r²SCAN predicts that Sr₂Ag₃Zn₄Ga [P-4m2] (remark: metallic, and in good metals electrons carry most of the heat) has a K/μ of 3.99, a longitudinal wave speed cL of 3.47 km/s, a shear-wave speed cs of 1.50 km/s, an average sound speed v_avg of 1.70 km/s, a Debye characteristic temperature of 182 K and a κph,min of 0.47 W/m·K.
r2SCAN+U predicts that K2V3O8 [P4bm] has a K/μ of 2.18, a longitudinal wave speed cL of 4.84 km/s, a shear-wave speed cs of 2.58 km/s, an average sound speed v_avg of 2.88 km/s, a Debye characteristic temperature of 341 K and a κph,min of 0.88 W/m·K.
r2SCAN+rVV10 predicts that C7H14N4O5S [P1] has a K/μ of 2.30, a longitudinal wave speed cL of 4.81 km/s, a shear-wave speed cs of 2.53 km/s, an average sound speed v_avg of 2.83 km/s, a Debye characteristic temperature of 415 K and a κph,min of 1.3 W/m·K.
r²SCAN predicts that CaY2HfAs4 [P2/m] (remark: metallic, and in good metals electrons carry most of the heat) has a K/μ of 1.45, a longitudinal wave speed cL of 5.06 km/s, a shear-wave speed cs of 3.03 km/s, an average sound speed v_avg of 3.35 km/s, a Debye characteristic temperature of 349 K and a κph,min of 0.75 W/m·K.
r²SCAN predicts that Zr₄MnN₂ [Cmcm] (remark: metallic, and in good metals electrons carry most of the heat) has a K/μ of 1.40, a longitudinal wave speed cL of 6.51 km/s, a shear-wave speed cs of 3.94 km/s, an average sound speed v_avg of 4.35 km/s, a Debye characteristic temperature of 520 K and a κph,min of 1.3 W/m·K.
r²SCAN gives Zr₄Ir₇Si₆ [Im-3m] (remark: metallic, and in good metals electrons carry most of the heat) a K/μ of 1.92, a longitudinal wave speed cL of 5.68 km/s, a shear-wave speed cs of 3.15 km/s, an average sound speed v_avg of 3.51 km/s, a Debye characteristic temperature of 419 K and a κph,min of 1.1 W/m·K.
r²SCAN predicts that Zr₄InGe [P4/mcc] (remark: metallic, and in good metals electrons carry most of the heat) has a K/μ of 1.65, a longitudinal wave speed cL of 5.33 km/s, a shear-wave speed cs of 3.08 km/s, an average sound speed v_avg of 3.42 km/s, a Debye characteristic temperature of 366 K and a κph,min of 0.83 W/m·K.
r2SCAN+U predicts that CaFeF₅ [P2₁/c] has a K/μ of 1.93, a longitudinal wave speed cL of 5.44 km/s, a shear-wave speed cs of 3.01 km/s, an average sound speed v_avg of 3.35 km/s, a Debye characteristic temperature of 412 K and a κph,min of 1.1 W/m·K.
r²SCAN predicts that Co₂Ni₄Cu [R-3m] (remark: metallic, and in good metals electrons carry most of the heat) has a K/μ of 2.23, a longitudinal wave speed cL of 6.05 km/s, a shear-wave speed cs of 3.20 km/s, an average sound speed v_avg of 3.58 km/s, a Debye characteristic temperature of 484 K and a κph,min of 1.4 W/m·K.
r²SCAN gives La9In4 [I4/m] (remark: metallic, and in good metals electrons carry most of the heat) a K/μ of 2.65, a longitudinal wave speed cL of 2.94 km/s, a shear-wave speed cs of 1.47 km/s, an average sound speed v_avg of 1.65 km/s, a Debye characteristic temperature of 152 K and a κph,min of 0.31 W/m·K.
r2SCAN+rVV10 predicts that C₇H₇CuINO₂ [P2₁/c] has a K/μ of 2.10, a longitudinal wave speed cL of 3.13 km/s, a shear-wave speed cs of 1.69 km/s, an average sound speed v_avg of 1.88 km/s, a Debye characteristic temperature of 251 K and a κph,min of 0.72 W/m·K.
r²SCAN gives PdAg2Zn9 [P-1] (remark: metallic, and in good metals electrons carry most of the heat) a K/μ of 2.66, a longitudinal wave speed cL of 4.34 km/s, a shear-wave speed cs of 2.17 km/s, an average sound speed v_avg of 2.44 km/s, a Debye characteristic temperature of 297 K and a κph,min of 0.81 W/m·K.
r²SCAN predicts that Ba3Al2HfO8 [P-3m1] has a K/μ of 1.81, a longitudinal wave speed cL of 5.67 km/s, a shear-wave speed cs of 3.20 km/s, an average sound speed v_avg of 3.56 km/s, a Debye characteristic temperature of 428 K and a κph,min of 1.1 W/m·K.
r²SCAN gives SrPt₂Au₃ [P6/mmm] (remark: metallic, and in good metals electrons carry most of the heat) a K/μ of 2.86, a longitudinal wave speed cL of 3.60 km/s, a shear-wave speed cs of 1.76 km/s, an average sound speed v_avg of 1.97 km/s, a Debye characteristic temperature of 216 K and a κph,min of 0.53 W/m·K.
r²SCAN gives Ti₂Ni₃PdAl₂ [P-4m2] (remark: metallic, and in good metals electrons carry most of the heat) a K/μ of 3.20, a longitudinal wave speed cL of 6.09 km/s, a shear-wave speed cs of 2.86 km/s, an average sound speed v_avg of 3.22 km/s, a Debye characteristic temperature of 406 K and a κph,min of 1.2 W/m·K.
r²SCAN predicts that Y5Cu [P4/mmm] (remark: metallic, and in good metals electrons carry most of the heat) has a K/μ of 1.81, a longitudinal wave speed cL of 4.02 km/s, a shear-wave speed cs of 2.27 km/s, an average sound speed v_avg of 2.52 km/s, a Debye characteristic temperature of 244 K and a κph,min of 0.50 W/m·K.
r²SCAN gives SrLaS₂F [P4/nmm] a K/μ of 4.73, a longitudinal wave speed cL of 4.22 km/s, a shear-wave speed cs of 1.71 km/s, an average sound speed v_avg of 1.94 km/s, a Debye characteristic temperature of 199 K and a κph,min of 0.51 W/m·K.
r²SCAN gives PtCu₅ [Cmmm] (remark: metallic, and in good metals electrons carry most of the heat) a K/μ of 2.93, a longitudinal wave speed cL of 4.74 km/s, a shear-wave speed cs of 2.30 km/s, an average sound speed v_avg of 2.58 km/s, a Debye characteristic temperature of 334 K and a κph,min of 0.98 W/m·K.
r²SCAN gives K₃Al₂(PO₄)₃ [Pna2₁] a K/μ of 1.58, a longitudinal wave speed cL of 5.09 km/s, a shear-wave speed cs of 2.98 km/s, an average sound speed v_avg of 3.31 km/s, a Debye characteristic temperature of 395 K and a κph,min of 0.99 W/m·K.
r²SCAN gives Ca3C3S [P1] a K/μ of 2.11, a longitudinal wave speed cL of 6.53 km/s, a shear-wave speed cs of 3.52 km/s, an average sound speed v_avg of 3.93 km/s, a Debye characteristic temperature of 451 K and a κph,min of 1.1 W/m·K.
r²SCAN predicts that LaMnN₃ [P-1] has a K/μ of 2.27, a longitudinal wave speed cL of 5.29 km/s, a shear-wave speed cs of 2.79 km/s, an average sound speed v_avg of 3.12 km/s, a Debye characteristic temperature of 389 K and a κph,min of 1.1 W/m·K.
r2SCAN+rVV10 gives CaLaY₂Bi₄ [P2/m] (remark: metallic, and in good metals electrons carry most of the heat) a K/μ of 2.33, a longitudinal wave speed cL of 3.29 km/s, a shear-wave speed cs of 1.72 km/s, an average sound speed v_avg of 1.92 km/s, a Debye characteristic temperature of 178 K and a κph,min of 0.36 W/m·K.
r²SCAN predicts that La₈NiRh₅ [I-4] (remark: metallic, and in good metals electrons carry most of the heat) has a K/μ of 3.67, a longitudinal wave speed cL of 3.23 km/s, a shear-wave speed cs of 1.44 km/s, an average sound speed v_avg of 1.63 km/s, a Debye characteristic temperature of 164 K and a κph,min of 0.39 W/m·K.
r2SCAN+rVV10 predicts that Zn₂TeSe [P3m1] has a K/μ of 2.22, a longitudinal wave speed cL of 4.10 km/s, a shear-wave speed cs of 2.18 km/s, an average sound speed v_avg of 2.43 km/s, a Debye characteristic temperature of 247 K and a κph,min of 0.55 W/m·K.
r2SCAN+rVV10 gives Ba₃SnP₄ [Pnma] a K/μ of 1.63, a longitudinal wave speed cL of 3.91 km/s, a shear-wave speed cs of 2.27 km/s, an average sound speed v_avg of 2.52 km/s, a Debye characteristic temperature of 243 K and a κph,min of 0.49 W/m·K.
r2SCAN+rVV10 gives claudetite (arsenic(III) oxide) a K/μ of 1.44, a longitudinal wave speed cL of 3.17 km/s, a shear-wave speed cs of 1.90 km/s, an average sound speed v_avg of 2.10 km/s, a Debye characteristic temperature of 252 K and a κph,min of 0.63 W/m·K. Measurements on As2O3 (phase not stated) find a Debye temperature of 140 K (calorimetric).
r²SCAN gives LaCoGa₆ [P4/mmm] (remark: metallic, and in good metals electrons carry most of the heat) a K/μ of 2.13, a longitudinal wave speed cL of 4.59 km/s, a shear-wave speed cs of 2.46 km/s, an average sound speed v_avg of 2.75 km/s, a Debye characteristic temperature of 313 K and a κph,min of 0.77 W/m·K.
r2SCAN+U gives Sr₄MnRuO₈ [P4/mmm] (remark: metallic, and in good metals electrons carry most of the heat) a K/μ of 1.77, a longitudinal wave speed cL of 6.52 km/s, a shear-wave speed cs of 3.70 km/s, an average sound speed v_avg of 4.11 km/s, a Debye characteristic temperature of 516 K and a κph,min of 1.4 W/m·K.
r2SCAN+rVV10 gives C₈H₂₀N₁₄Ni [P-1] a K/μ of 2.17, a longitudinal wave speed cL of 4.43 km/s, a shear-wave speed cs of 2.37 km/s, an average sound speed v_avg of 2.64 km/s, a Debye characteristic temperature of 394 K and a κph,min of 1.3 W/m·K.
r²SCAN gives Pd₂HfSn [Pmmn] (remark: metallic, and in good metals electrons carry most of the heat) a K/μ of 4.85, a longitudinal wave speed cL of 4.13 km/s, a shear-wave speed cs of 1.66 km/s, an average sound speed v_avg of 1.88 km/s, a Debye characteristic temperature of 215 K and a κph,min of 0.61 W/m·K. As measured, Pd2HfSn (I4/mmm) has a Debye temperature of 171 K (polycrystal, calorimetric, T³ term of the low-temperature specific heat).
r2SCAN+U predicts that Ba₃Fe₂O₆ [I4/mmm] has a K/μ of 2.14, a longitudinal wave speed cL of 5.34 km/s, a shear-wave speed cs of 2.86 km/s, an average sound speed v_avg of 3.20 km/s, a Debye characteristic temperature of 381 K and a κph,min of 0.98 W/m·K.
r²SCAN predicts that YZr₅In₆ [Immm] (remark: metallic, and in good metals electrons carry most of the heat) has a K/μ of 1.85, a longitudinal wave speed cL of 4.54 km/s, a shear-wave speed cs of 2.55 km/s, an average sound speed v_avg of 2.83 km/s, a Debye characteristic temperature of 298 K and a κph,min of 0.67 W/m·K.